Simulation summary

VSe2H (R3m, No. 160); HSE06+D3(BJ); theoretical min. direct gap: 2.380 eV
Pb3TeO4I2 (Amm2); CAM-B3LYP; theoretical min. direct gap: 5.671 eV
LaYbH2O4 (Pm), -2.4% biaxial strain in the (100) plane; RS-DDH (remark: 4f levels left out); theoretical min. direct gap: 6.375 eV; median optical transition energy E_med: 12.52 eV
tellurium disulfide (R-3m, No. 166), -3% biaxial strain in the (0001) plane; r2SCAN meta-GGA; theoretical min. direct gap: 0.939 eV
Mg4ZnSeTe4 (Cm, No. 8); HSE06 hybrid DFT; theoretical min. direct gap: 2.937 eV
barium gold oxide BaAuO4 (P-1, No. 2); DFT (PBEsol) (remark: doubtful: it relaxed to a cell whose proportions differ from the given one's by over 8%); theoretical min. direct gap: 0.849 eV
Cu2ZnSnSe4 (I-42m), +4.5% shear strain between [110] and [001]; B3PW91 (remark: doubtful: the step to a band edge, which was taken from another method's bands, may not hold here); theoretical min. direct gap: 0.814 eV [experiment: unstrained Cu2ZnSnSe4 (I-4): band gap = 1.0 eV]
rubidium calcium zinc sulfide Rb2CaZn2S4 (C2/m, No. 12), (010) face, 5.9 Å film; HSE06 hybrid DFT; theoretical min. direct gap: 1.687 eV